Computed values

ilmenite-type TiSnO3 (R-3), interstitial H by r2SCAN+rVV10 with HSE06 band edges (remark: further charges may be stable) → E(-/+) - E_VBM 1.25 eV
rhombohedral Sn2P2S6 (R-3) by r2SCAN+rVV10 → volume per atom 24.1 Å³ per atom; vs measured: Sn2P2S6 (P21/c): volume = 22.66 Å³/atom (diffraction)